We ran PBEsol on TiNbC2 (space group P4/mmm) and found that its V/N is 10.5 Å³/atom.
When Hf2CoNi3Si4 (space group C222) (-0.75% isotropic strain within the (100) plane) is calculated with PBE, the V/N is 13.5 Å³/atom.
We ran r2SCAN on ZnSb2Te4 (space group Fd-3m) and found that its V/N is 33.4 Å³/atom.
When ordered Sr0.5Ca0.5SnO3 (space group Imm2) is calculated with HSE06, the V/N is 12.8 Å³/atom.
When ThRhSb (space group P6_3mc) is calculated with r2SCAN, the V/N is 23.8 Å³/atom.
We ran r²SCAN+rVV10 on Cu3AlS4 (space group P-43m) and found that its V/N is 17.7 Å³/atom.
When rock-salt CaTe (space group Fm-3m) (+1% biaxial strain in the (001) plane) is calculated with PBEsol, the V/N is 31.7 Å³/atom. When unstrained CaTe (Fm-3m) is measured, the volume is 31.93 Å³/atom (diffraction).
When P4S6 (tetraphosphorus hexasulfide) (space group P2_1/m) is calculated with r²SCAN+D4, the V/N is 23.9 Å³/atom.
We ran r²SCAN+D4 on beta-antimony tribromide and found that its V/N is 34.5 Å³/atom. As measured, it has a volume of 34.31 Å³/atom (diffraction).
We ran PET-OMat-S (machine-learned potential) on Li6VBr2Cl6 (space group Fm-3m) and found that its V/N is 19.6 Å³/atom.
When SiRuGe (space group P4/nmm) is calculated with r2SCAN, the V/N is 15.1 Å³/atom.
When Y2Ta6Ir3B8 (space group Immm) (treated as non-magnetic) is calculated with PBE, the V/N is 12.7 Å³/atom.
We ran r2SCAN on Ca2Sn5Sb (space group P4/mmm) and found that its V/N is 26.8 Å³/atom.
When Li3Br2Cl (space group Cmc2_1) is calculated with r²SCAN+rVV10, the V/N is 22.9 Å³/atom.
When SrLa3Al8 (space group R3m) is calculated with r2SCAN, the V/N is 22.6 Å³/atom.
When BP (boron phosphide) (space group P-6m2) is calculated with LDA, the V/N is 15.4 Å³/atom. As measured, BP (F-43m) has a volume of 11.77 Å³/atom (diffraction).
We ran LDA on TiTaRu2 (space group P4/mmm) and found that its V/N is 14.5 Å³/atom.
We ran GFN1-xTB (tight binding) on zinc blende copper(I) chloride and found that its V/N is 20.9 Å³/atom. Experiment gives it a volume of 19.90 Å³/atom (diffraction).
We ran PBEsol on HfZr2AlN4 (space group I-4m2) and found that its V/N is 11.1 Å³/atom.
We ran r²SCAN+U on Na3Li5Fe4O12 (space group C2) and found that its V/N is 9.4 Å³/atom.
When AcRu2Si2 (space group I4/mmm) is calculated with r2SCAN, the V/N is 19.0 Å³/atom.
When YTiSi (space group P4/nmm) is calculated with r2SCAN, the V/N is 20.7 Å³/atom.
When ScAlO3 (scandium aluminate) (space group Imma) is calculated with SevenNet-l3i5 (machine-learned potential), the V/N is 9.8 Å³/atom. In the lab, ScAlO3 (Pnma) shows a volume of 9.30 Å³/atom (293 K, diffraction).
We ran r2SCAN on KVS2 (space group Pna2_1) and found that its V/N is 26.2 Å³/atom.